Simulation summary

We ran r2SCAN+rVV10 on orthorhombic SbSeCl (space group Pnma, orthorhombic) and found that its E_above_hull is 0.0 meV/atom, its cohesive energy is 2.93 eV per atom, its ρ_calc is 4.99 g/cm^3 and its formation energy with SOC is -0.655 eV per atom. We ran r2SCAN+rVV10 on orthorhombic VBeCs2S4 (space group Fddd, orthorhombic) and found that its average Bader charge of Cs is 0.83 e, its average Bader charge of Be is 1.67 e, its average Bader charge of V is 1.54 e and its average Bader charge of S is -1.22 e. When Mg3RuPd2In3 (space group P-62m) is calculated with DFT (r2SCAN), the 450 nm reflectance is 58 %, the 550 nm reflectance is 57 %, the 633 nm reflectance is 61 % and the 650 nm reflectance is 63 %. When holes in Tm(OH)2Cl (space group P21/m) is calculated with hybrid DFT (HSE06), the Seebeck coefficient at 900 K and a carrier concentration of 1e+18 cm⁻³ is 759 uV/K, the Seebeck coefficient at 900 K and a carrier concentration of 1e+19 cm⁻³ is 561 uV/K, the Seebeck coefficient at 900 K and a carrier concentration of 1e+20 cm⁻³ is 365 uV/K and the Seebeck coefficient at 900 K and a carrier concentration of 1e+21 cm⁻³ is 185 uV/K. When orthorhombic ZnFe2Cr (space group Cmm2, orthorhombic) is calculated with DFT (r2SCAN), the unscreened free-carrier plasma energy ħω_p is 4.14 eV, the smallest principal value of unscreened ħω_p is 2.62 eV, the lowest plasmon energy ħω_pl is 16.08 eV, the −Re(ε)/Im(ε) at a wavelength of 633 nm is 0.08, the solar absorptance α_s (opaque) is 37 % and the daylight transmission at 10 nm thickness is 18 %. When monoclinic AuAsTe4 (space group C2/m, monoclinic) is calculated with MACE-MPA-0 (machine-learned potential), the wavenumber of the lowest-lying optical phonon at the Brillouin zone centre (negative if imaginary) is -27.94 cm^-1. When YSO (space group Cmce) is calculated with SevenNet-l3i5 (machine-learned potential), the wavenumber of the lowest-lying optical phonon at the Brillouin zone centre (negative if imaginary) is 107.3 cm^-1. When tetragonal Pt4Mg3Li (space group P4/mmm, tetragonal) is calculated with DFT (r2SCAN), the elastic shear modulus is 58 GPa and the Young's modulus (Y) is 152 GPa. When monoclinic Re2KO4F7 (space group P2/c, monoclinic) is calculated with r2SCAN+rVV10, the elastic modulus c11 is 38.5 GPa, the elastic modulus c12 is 13.8 GPa, the elastic modulus c13 is 14.8 GPa, the elastic modulus c22 is 38.0 GPa, the elastic modulus c23 is 12.2 GPa and the elastic modulus c33 is 40.5 GPa. We ran r2SCAN+U+rVV10 on Cs3CoO3 (space group Cmcm) and found that its V_zz at the Co nucleus is 11.2 ×10²¹ V/m², its electric field gradient asymmetry η at the cobalt nucleus is 0.43, its Co quadrupolar coupling constant C_Q (absolute value) is 114 MHz and its Co NQR frequency ν_NQR (highest line) is 23.9 MHz. We ran DFT (r2SCAN) on orthorhombic CoC2N4H2 (space group Pnnm, orthorhombic) and found that its calculated minimum direct band gap is 0.90 eV. When rhombohedral IrY6O12 (space group R-3, rhombohedral) is calculated with DFT (r2SCAN), the magnetization M is 0.00 μ_B/atom. When RbFe2S3 (space group Cmcm) (at 600 K) is calculated with DFT (r2SCAN), the median v_g (heat carriers, highest-κ direction) is 2.2 km s⁻¹ and the median lifetime of heat-carrying phonons along the direction of highest thermal conductivity is 1.4 ps. We ran DFT (r2SCAN) on hexagonal IrNiTa (space group P63/mmc, hexagonal) and found that its reflection dip wavelength λ_dip is 580 nm and its reflectivity at the dip is 42 %. In experiments on Hf3N4 (I-43d), the volume is 10.75 Å³/atom (diffraction). When monoclinic Hf3N4 (space group P2/c, monoclinic) is calculated with DFT (r2SCAN), the average volume per atom is 13.2 Å3/atom. We ran hybrid DFT (HSE06) on hexagonal AlLuO3 (space group P63/mmc, hexagonal) and found that its magnetization M is 0.00 μ_B/atom. When cubic IrHfLiGe (space group F-43m, cubic) (+3% [001]/[110] shear strain) is calculated with DFT-PBEsol, the wavenumber of the lowest-lying optical phonon at the Brillouin zone centre (negative if imaginary) is 155.6 cm^-1, the average high-frequency dielectric constant is 16.88 and the mean long-wavelength refractive index is 4.109. We ran DFT-PBEsol on monoclinic Cu2La2Ba2Se3S3 (space group Pm, monoclinic) (m/n superlattice, m = 1, n = 1) and found that its conduction-band effective mass is 0.60 m₀. When monoclinic Ga2La5 (space group C2/c, monoclinic) is calculated with DFT (r2SCAN), the ΔE_f is -0.39 eV per atom. When electrons in the conduction band of tetragonal BiAlNi2Zr2 (space group I-42d, tetragonal) is calculated with r2SCAN with spin–orbit coupling (remark: The undoped crystal's own electrons and holes change the coefficient by 10 μV/K or more up to 10¹⁸ per cm³ at 600 K and up to 10¹⁹ at 900 K, and the second set's often at heavier doping and lower temperature too. Those values hang on the gap, and on giving electrons and holes the same relaxation time. HSE06 gives these bands a gap of 0.68 eV), the Seebeck coefficient at 900 K and a carrier concentration of 1e+18 cm⁻³ is -325 uV/K, the Seebeck coefficient at 900 K and a carrier concentration of 1e+19 cm⁻³ is -382 uV/K, the Seebeck coefficient at 900 K and a carrier concentration of 1e+20 cm⁻³ is -312 uV/K and the Seebeck coefficient at 900 K and a carrier concentration of 1e+21 cm⁻³ is -138 uV/K. When cubic IrMnBa2O6 (space group Fm-3m, cubic) is calculated with r2SCAN+U, the N_v at 300 K is 2.2e+20 cm^-3, the VB1–VB2 splitting in the spin channel of the VBM is 0.00 eV and the energy separation between the spin-up and spin-down valence-band maxima is 0.53 eV. When a WC/β-Ga2O3(010) stack is calculated with r2SCAN with HSE06 band edges (remark: this method failed its lab check), the electron Schottky barrier is 0.35 eV and the hole Schottky barrier is 3.83 eV. As measured, Al3Ti (I4/mmm) has a formation enthalpy of -142.3 kJ/mol (γ). We ran vdW-DF on D022 Al3Ti (space group I4/mmm, tetragonal) (remark: doubtful: it includes the strain energy of another functional's geometry) and found that its ΔE_f is -0.39 eV per atom. We ran DFT (r2SCAN) on tetragonal Hg2BaO2Cl2 (space group P4/mbm, tetragonal) (for T = 300 K) and found that its κ_lat is 1.1 W/(m K), its isotopically pure lattice thermal conductivity is 1.1 W/(m K), its phonon thermal conductivity for a grain size of 100 nm is 0.87 W/(m K), its lattice thermal diffusivity is 0.64 mm²/s, its isochoric heat capacity Cv is 1.71 MJ/(m³ K) and its heat-capacity-weighted relative anharmonic linewidth (% of phonon frequency) is 4.5. We ran r2SCAN+U on monoclinic Ba2CoB2O6 (space group C2/m, monoclinic) and found that its VB1–VB2 splitting in the spin channel of the VBM is 0.22 eV. When trigonal CdSb2O6 (space group P-31m, trigonal) is calculated with hybrid DFT (HSE06), the ε_inf is 3.65, the n is 1.91, the Δn is 0.153, the sub-gap reflectivity R is 0.098 and the clamped-ion polarisability is 12.9 Å³ per formula unit. Measurements on MnCo2Si (full-Heusler, Fm-3m) find a band gap of 0 eV (metallic, no gap). We ran PBEsol+DMFT at 600 K with a fixed double counting, paramagnetic on L21 MnCo2Si (double counting: fixed, bands: pbesol, kelvin: 600) and found that its DMFT bandgap E_g in the PM phase is 0.0 eV, its local magnetic moment at long times in dynamical mean-field theory is 3.30 μB and its maximum DMFT instantaneous local moment √⟨m_z²⟩ is 3.50 μB. When RbLaO2 (space group R-3m) is calculated with DFT (r2SCAN), the lattice thermal conductivity along the most conductive direction at 300 K (BTE, r2SCAN) is 5.45 W/(m K). We ran PBEsol+DMFT at 600 K with a fixed double counting on cubic Co2Nb3Si (space group Fd-3m, cubic) and found that its DMFT magnetic-ion character of the band-edge states (lesser of the two edge values, 0 if there is no gap or a broad band defines it) is 0.00 %. When tetragonal Ga4Rh5Mg (space group P4/mmm, tetragonal) is calculated with DFT (r2SCAN), the elastic modulus c11 is 312 GPa, the elastic modulus c12 is 133 GPa, the elastic modulus c13 is 125 GPa, the elastic modulus c33 is 295 GPa, the elastic modulus c44 is 87.7 GPa and the elastic modulus c66 is 93.2 GPa. When tetragonal GaVSc2C (space group P4/mmm, tetragonal) is calculated with DFT (r2SCAN), the L* value is 76, the color coordinate a* is -1, the CIELAB b* (+ yellow, − blue) is 0.00 and the chroma in the CIE L*a*b* colour space is 1. When a (100)-oriented surface of orthorhombic Y2Se2Te (space group Immm, orthorhombic) (d_slab = 8.4 Å) is calculated with DFT-PBEsol, the surface ionization potential is 4.62 eV.